compound & space group & case & method & remark & result & lab value \\
\hline
orthorhombic BaLa$_2$Al$_2$Ge$_2$ & No. 44 & - & DFT-r2SCAN & - & average volume per atom 28.0 Å^3/atom & - \\
tetragonal CaCuS$_2$ & No. 123 & - & DFT-r2SCAN & - & formation energy from the elements -1.19 eV atom⁻¹ & - \\
tetragonal calcium carbide (CaC$_2$) & No. 139 & - & DFT-PBEsol & - & average volume per atom 15.5 Å^3/atom & CaC2 (P-1): volume 16.32 Å³/atom (diffraction) \\
cubic spinel AgIn$_5$S$_8$ & No. 216 & - & DFT-r2SCAN & - & average volume per atom 23.0 Å^3/atom & - \\
hexagonal Pd$_2$PbSb & No. 187 & - & DFT (LDA) & - & average volume per atom 20.2 Å^3/atom & - \\
3C-silicon carbide & No. 216 & uniaxial strain ε = +4.5% along [111] & DFT-PBEsol & - & longitudinal sound velocity v$_l$ (polycrystalline) 11.73 km s⁻¹; v$_t$ (polycrystal) 7.581 km s⁻¹; Θ$_D$ (elastic) 1123 K & unstrained SiC (3C, F-43m): Debye temperature 1200 K (quoted as acoustic-phonon Debye temperature, approximate); unstrained SiC (cubic, F-43m): longitudinal speed of sound 11.2 km/s; unstrained SiC (phase not stated): transverse speed of sound 7485 m/s (ceramic) \\
trigonal BaBi$_2$O$_6$ & No. 162 & - & GW (G0W0 from HSE06) & - & calculated electronic band gap 3.64 eV & optical gap 2.6 eV (diffuse reflectance) \\
Ca2MgPN & Ima2 & - & DFT-r2SCAN & - & average volume per atom 18.6 Å^3/atom & - \\
triclinic rubidium hydrogen sulfate (RbHSO$_4$) & No. 1 & - & rev-vdW-DF2 & - & net magnetization 0.00 μB per atom & - \\
cubic NaMo$_2$F$_7$ & No. 225 & - & r2SCAN+U & - & largest local moment 1.73 Bohr magnetons; saturation magnetization 0.00 T; energy advantage of parallel spin alignment over the best alternative arrangement -96 meV per magnetic atom & - \\
tetragonal ordered Rb$_{0.5}$K$_{0.5}$CuF$_3$ & No. 97 & - & DFT-r2SCAN & - & formation energy from the elements -2.38 eV atom⁻¹ & - \\
chalcopyrite CuBSe$_2$ & - & neutral V$_{Se}$ center & DFT-r2SCAN & - & vacancy-induced change in total magnetic moment 0.00 Bohr magnetons & - \\
Mg2SSe & Pmn21 & - & DFT-PBEsol & - & static relative permittivity 7.1 & - \\
delta′-niobium nitride & - & - & DFT-PBEsol & - & elastic stiffness c13 181.8 GPa; elastic stiffness c33 660.7 GPa; elastic stiffness c44 212.8 GPa; Poisson's ratio (Voigt–Reuss–Hill average) 0.246; longitudinal sound velocity v$_l$ (polycrystalline) 8.546 km s⁻¹; v$_t$ (polycrystal) 4.963 km s⁻¹ & NbN (hexagonal epsilon-NbN, P63/mmc): Poisson's ratio 0.272 (ceramic, 300 K, ultrasonic interferometry), longitudinal speed of sound 8.77 km/s (ceramic, 300 K, ultrasonic interferometry), transverse speed of sound 4.91 km/s (ceramic, 300 K, ultrasonic interferometry) \\
cubic lithium oxide (Li$_2$O) & No. 225 & - & DFT-r2SCAN & - & average volume per atom 8.0 Å^3/atom & volume 8.19 Å³/atom (diffraction) \\
TiVB4 & P6/mmm & temperature: 1600 & PET-MAD, by classical dynamics at 300 K & - & linear thermal expansion coefficient at room temperature from molecular dynamics with a universal interatomic potential 11.4 ppm/°C & - \\
breithauptite (nickel antimonide) & No. 194 & - & DFT-r2SCAN & - & DOS near E$_F$ (about ±0.2 eV) 0.454 states/eV per atom; average electron speed at the Fermi level 6.545 10⁵ m/s & - \\
rhombohedral calcium cyanamide (CaCN$_2$) & No. 166 & biaxially strained by +1.5% in the (0001) plane, cell otherwise fixed & DFT-PBEsol & - & lowest ω$_{opt}$(Γ) (< 0 if imaginary) 235.7 cm-1 & - \\
monoclinic Pt$_4$BiP$_6$ & No. 15 & - & DFT-r2SCAN & - & average volume per atom 17.2 Å^3/atom & - \\
calcite-type zinc carbonate & - & at a pressure of 5 GPa & DFT-PBEsol & - & average volume per atom 9.0 Å^3/atom & ZnCO3 (R-3c) at ambient pressure: volume 9.39 Å³/atom (diffraction) \\
orthorhombic barium iodide & No. 62 & - & DFT-r2SCAN & - & r2SCAN electronic dielectric constant 4.09 & - \\
cubic CsGaBr$_3$ & No. 225 & - & rev-vdW-DF2 & - & formation energy from the elements -1.22 eV atom⁻¹ & - \\
hexagonal CrZn$_2$ & No. 191 & - & DFT-PBE & - & largest local moment 3.06 Bohr magnetons; saturation magnetization 0.00 T; modulus of the electron spin polarization P(E$_F$) 0.0 %; energy advantage of parallel spin alignment over the best alternative arrangement -255 meV per magnetic atom & - \\
hexagonal ordered Ta$_{0.5}$Nb$_{0.5}$N & No. 187 & - & DFT-r2SCAN & without LO-TO splitting & ω$_{max}$(Γ) 622 cm-1 & - \\
triclinic ordered Na$_{0.5}$Li$_{0.5}$CuO$_2$ & No. 2 & - & DFT-r2SCAN & - & formation energy from the elements -1.19 eV atom⁻¹ & - \\
cubic Cs$_2$AgTcBr$_6$ & No. 225 & - & DFT-r2SCAN & - & mass per unit volume 4.99 g/cm³; atomisation energy per atom 2.97 eV atom⁻¹ & - \\
C15 ZrFe$_2$ & No. 227 & ε = -2.25% along [110], all other strain components zero & DFT-PBE & - & DOS near E$_F$ (about ±0.2 eV) 0.726 states/eV per atom; spin polarization near E$_F$ -15.17 %; largest local magnetic moment (spin contribution) 1.854 Bohr magnetons & unstrained ZrFe2 (MgCu2 type, Fd-3m): ordered moment 1.56 μB (for Fe) \\
LaGd2Pt2 & R-3 & - & DFT-r2SCAN & - & average volume per atom 25.7 Å^3/atom & - \\
Ba2PdTeO6 & Fm-3m & - & DFT-HSE06 & - & calculated electronic band gap 1.81 eV & - \\
cubic Cs$_3$TaS$_4$ & No. 198 & - & DFT-HSE06 & - & formation energy from the elements -1.42 eV atom⁻¹ & - \\
MoP & P-6m2 & - & AM05 & - & ρλ figure of merit for basal-plane transport 12.45 10⁻¹⁶ Ω m²; c-axis resistivity–mean free path product 8.923 10⁻¹⁶ Ω m² & - \\
cubic perovskite SrCrO3 & Pm-3m & - & DFT-r2SCAN & - & mass per unit volume 5.63 g/cm³; atomisation energy per atom 5.44 eV atom⁻¹; total density of states (TDOS) at E$_F$ 0.45 per eV per atom & - \\